Simulation summary

Crystal	Space group	measured	Functional	Remark	Result
C4H4CuN2O4Re	P21/c, #14	-	r2SCAN+rVV10	-	calculated smallest direct gap 1.21 eV; calculated electronic band gap E_g with SOC included 1.19 eV
weberite-type TaDy3O7	C2221, #20	-	GW (G0W0 from r2SCAN)	4f levels left out	calculated smallest direct gap 6.00 eV; VBM quasiparticle weight Z 0.77; Z factor at the conduction band edge 0.81; calculated electronic band gap E_g with SOC included 5.65 eV; calculated min. direct gap (incl. SOC) 5.90 eV
strontium magnesium rhenium oxide (Sr2MgReO6)	C2/m, #12	-	hybrid DFT (HSE06)	-	calculated smallest direct gap 1.26 eV
ordered Ga0.25Al0.75N	Pm, #6	Ga0.25Al0.75N (alloy, wurtzite, P63mc): band gap = 5.25 eV (film, 300 K, deep-UV photoluminescence)	hybrid DFT (HSE06)	-	calculated smallest direct gap 4.93 eV
Cs3SrPu2Cl9	P-3m1	-	hybrid DFT (HSE06)	-	calculated smallest direct gap 1.10 eV
CdIO3F	P212121, #19	-	hybrid DFT (HSE06)	-	calculated smallest direct gap 5.57 eV; calculated density 5.70 g/cm3; energy above the convex hull of competing phases -19 meV per atom
orthorhombic CaCl2	Pnnm	band gap = 10.5 eV (single crystal, XPS and quantum yield)	MS2	-	calculated smallest direct gap 6.08 eV
YbPo	Fm-3m	-	hybrid DFT (HSE06)	-	calculated smallest direct gap 1.62 eV